Simulation summary

Hg2ZnCl6 [C2/c]; r2SCAN+rVV10; computed least direct gap 3.10 eV; computed band gap with spin-orbit coupling 2.84 eV
Li6NBr3 [P21/c]; HSE; computed least direct gap 3.48 eV; computed band gap with spin-orbit coupling 3.48 eV
C12H24N3O12Sm [R3, #146]; HSE (remark: 4f levels left out); computed least direct gap 6.71 eV
CaTeO3 [Pca21]; HSE; computed least direct gap 4.80 eV; computed band gap with spin-orbit coupling 4.78 eV; computed least direct gap with spin-orbit coupling 4.78 eV
Sn3GeS4 [Pm]; HSE; computed least direct gap 1.64 eV; computed band gap with spin-orbit coupling 1.09 eV; computed least direct gap with spin-orbit coupling 1.62 eV; vs lab value: Ge0.25Sn0.75S (Pnma): smallest direct gap 1.31 eV (nanostructure, diffuse reflectance), band gap 1.27 eV (nanostructure, diffuse reflectance)
pseudowollastonite-type SrGeO3 [C2/c]; HSE; computed least direct gap 5.37 eV; density 4.30 g/cm³; energy above competing phases -57 meV/atom; vs lab value: SrGeO3 (cubic perovskite, Pm-3m): smallest direct gap 3.5 eV; SrGeO3 (triclinic, P-1): density 4.47 g/cm³ (direct density measurement)
MgCr3(SO4)6 [R3, #146]; r2SCAN+U; computed least direct gap 0.16 eV
orthorhombic barium orthosilicate; HSE; computed least direct gap 6.48 eV
TiPoO4 [P2/c, #13]; r2SCANh; computed least direct gap 3.32 eV; computed band gap with spin-orbit coupling 2.46 eV; density 7.50 g/cm³; energy above competing phases 10 meV/atom
barium zirconium borate [R-3, #148]; HSE; computed least direct gap 6.06 eV
In2GaVO6 [R3, #146]; HSE; computed least direct gap 2.43 eV
InNbTeO5(TeO3) [Pca21, #29]; HSE; computed least direct gap 3.97 eV; computed band gap with spin-orbit coupling 3.96 eV; computed least direct gap with spin-orbit coupling 3.96 eV
AgIn3P2Te2 [P-4m2, #115]; HSE; computed least direct gap 0.73 eV; computed band gap with spin-orbit coupling 0.57 eV; computed least direct gap with spin-orbit coupling 0.57 eV
CuRhSnSe4 [Imma]; r²SCAN; computed least direct gap 0.46 eV; computed band gap with spin-orbit coupling 0.41 eV
Cu2BeSiS4 [I-42m, #121]; HSE; computed least direct gap 2.84 eV; computed band gap with spin-orbit coupling 2.69 eV
barium orthoborate [Pnnm, #58]; HSE; computed least direct gap 4.73 eV; computed band gap with spin-orbit coupling 4.73 eV
KGa3 [I-4m2, #119]; HSE; computed least direct gap 0.66 eV
Rb3ScU2Se6 [C2/m, #12]; r2SCAN+rVV10; computed least direct gap 0.12 eV
Y3BiO3 [C2/m, #12]; GW (G0W0@r2SCAN); computed least direct gap 1.50 eV; quasiparticle weight at valence top 0.78; quasiparticle weight at conduction bottom 0.77; computed band gap with spin-orbit coupling 1.02 eV; computed least direct gap with spin-orbit coupling 1.52 eV
CsCrOsO6 [P312, #149]; HSE; computed least direct gap 1.24 eV; computed band gap with spin-orbit coupling 1.13 eV
Mg2Cr3VS8 [R-3m, #166]; HSE; computed least direct gap 2.04 eV
wurtzite-stannite copper zinc germanium sulfide; HSE; computed least direct gap 1.80 eV; computed band gap with spin-orbit coupling 1.80 eV; vs lab value: smallest direct gap 2.38 eV (300 K, electrolyte electroreflectance), band gap 2.02 eV (300 K, polarized absorption)
C22H26Br2N2O2 [P-1, #2]; r2SCAN+rVV10; computed least direct gap 2.92 eV
Mg6MnSe8 [Fm-3m]; HSE; computed least direct gap 1.04 eV